[optB86b-vdW] beta-gold monoselenide: ΔH_f = -0.05 eV per atom [experiment: formation enthalpy = -8.36 kJ/mol (with 3–5% of the gold replaced by silver, at 298 K, by solid-state galvanic cells)]
[the RPA on formation and cohesion (on r²SCAN's orbitals)] tetragonal SnSc2 (No. 129) (remark: from white Sn): E_f (RPA) = -0.65 eV per atom